DFT results

Cs(110)/MnTe(10-10) interface / r²SCAN+rVV10 / shortest film–substrate distance: 3.67 Å / interface dipole Δ: -2.28 eV
MoS2/Cu2WS4 heterobilayer / r²SCAN+rVV10 with HSE06 band edges (remark: this method failed a lab check: barrier for holes) / valence band offset Ev(Cu2WS4) − Ev(MoS2): -0.122 eV
CdPbBr6 (space group R-3) / BEEF-vdW / lowest zone-center optical phonon frequency (negative if imaginary): 27.33 cm⁻¹
AgCuScF6 (space group C2/c, No. 15), evaluated at temperature T = 300 K / DFT (r2SCAN) / phonon thermal conductivity: 1.0 W/m·K / κL (isotopically pure): 1.0 W/m·K / lattice thermal conductivity κL for 100 nm grains: 0.99 W/m·K / phonon thermal diffusivity: 0.42 mm²/s / isochoric volumetric heat capacity: 2.50 MJ/(m³ K) / anharmonic phonon line width in % of frequency (heat-capacity-weighted average): 6.8
Ag6Mg3P4S16 (space group Pc, No. 7), ion: Mn2+ / a hybrid's calculation of manganese's light (HSE06 ΔSCF on r²SCAN+U's structure, scaled to measurement) / luminescence energy of divalent manganese: 1.78 eV
Sc4Ir3Zn (space group R-3m, No. 166), (10-11) surface plane, top layer Sc, then Ir, Sc, Ir, Sc and Ir / DFT (r2SCAN) / work function φ: 3.1 eV
PaC (space group Fm-3m, No. 225) / r²SCAN+rVV10 / magnetic moment: 0.0 μ_B/atom
Ir2TaSi (space group Cmcm, No. 63) / DFT (r2SCAN) / magnitude of CQ(Ta): 181 MHz / highest nuclear quadrupole resonance frequency of tantalum: 38.0 MHz / Vzz at the Si nucleus: -0.64 ×10²¹ V/m²